crystal & space group & system & measured & theory & remark & formation energy [eV/atom] \\
\hline
CaIr4Si3 & P4/mmm & - & - & r2SCAN meta-GGA & - & -0.85 \\
SrCr3Si & R-3m & - & - & r2SCAN meta-GGA & - & -0.07 \\
MnRuP4 & P2/m & - & - & vdW-DF-cx & doubtful: it includes the strain energy of another functional's geometry & -0.56 \\
stannic oxide (SnO2) & P6322 & - & SnO2 (rutile, P42/mnm): formation enthalpy -138.8 kcal/mol, or -2.006 eV/atom & MACE-MPA-0+D3(BJ) (machine-learned potential) & - & -1.45 \\
TiCo4Ge3 & I4/mmm & - & - & DFT (PBEsol) & - & -0.32 \\
In2ZrCl6 & P-3m1 & - & - & MS2 & doubtful: it includes the strain energy of another functional's geometry & -1.46 \\
NiAu5 & Cmmm & - & - & r2SCAN meta-GGA & - & 0.07 \\
LiCu2O2 & Pnma & - & formation enthalpy -555.8 kJ/mol (powder, 298 K, HCl solution calorimetry at room temperature) & r2SCAN meta-GGA & - & -1.10 \\
MgRhPtSn & I-4m2 & - & - & r2SCAN meta-GGA & - & -0.66 \\
Hf3ScP4 & P3m1 & - & - & BEEF-vdW & - & -1.32 \\
Zr2VAu & P4/mmm & - & - & r2SCAN meta-GGA & - & -0.30 \\
LiTaN2 & I-42d & - & - & DFT (PBEsol) & - & -1.09 \\
Y4Ga2O & P21/m & - & - & r2SCAN meta-GGA & - & -1.33 \\
Sr7Zr(BO3)6 & R-3 & - & - & r2SCAN meta-GGA & - & -3.12 \\
Sr6AgPt & P-3 & - & - & PET-OMat-S (machine-learned potential) & - & -0.34 \\
Cu2InGaSe2Te2 & C2 & - & - & DFT (PBEsol) & - & -0.31 \\
ScNi2Al4 & Pnma & - & - & r2SCAN meta-GGA & - & -0.59 \\
Ba3Bi2O7 & I4/mmm & - & - & r2SCAN meta-GGA & - & -2.12 \\
SrScGa4 & P6/mmm & - & - & r2SCAN meta-GGA & - & -0.59 \\
V3Mn2Al & P4/mmm & - & - & r2SCAN meta-GGA & - & -0.13 \\
AgIn4AlSe8 & P-42m & - & - & r2SCAN meta-GGA & - & -0.70 \\
SrAu3Ga4 & P4/mmm & - & - & r2SCAN meta-GGA & - & -0.48 \\
Ni10Cu2Zn4N3 & I4/mmm & - & - & r2SCAN meta-GGA & - & -0.14 \\
KNpN2 & C2/m & - & - & r2SCAN meta-GGA & - & -1.13 \\
C13H16O3Si & Cc & - & - & r2SCAN+rVV10 & - & -0.23 \\
B7NAs6 & I-4m2 & - & - & DFT-LDA & doubtful: it includes the strain energy of another functional's geometry & -0.01 \\
ordered PbGe0.4Si0.6 & R3m & - & - & r2SCAN meta-GGA & - & 0.31 \\
Mn4Co2Po & Cmcm & - & - & r2SCAN meta-GGA & - & -0.17 \\
Ca4HfN4 & P-1 & - & - & r2SCAN+rVV10 & - & -1.40 \\
Ta0.25Y0.75B2 & P6/mmm & random alloy & - & r2SCAN meta-GGA & - & -0.67 \\
zirconium(IV) chloride (ZrCl4) & P2/c & - & formation enthalpy -980.5 kJ/mol (single crystal, 298 K) & DFT (PBEsol) & - & -1.86 \\
MgHfMn2 & Cm & - & - & r2SCAN meta-GGA & - & 0.00 \\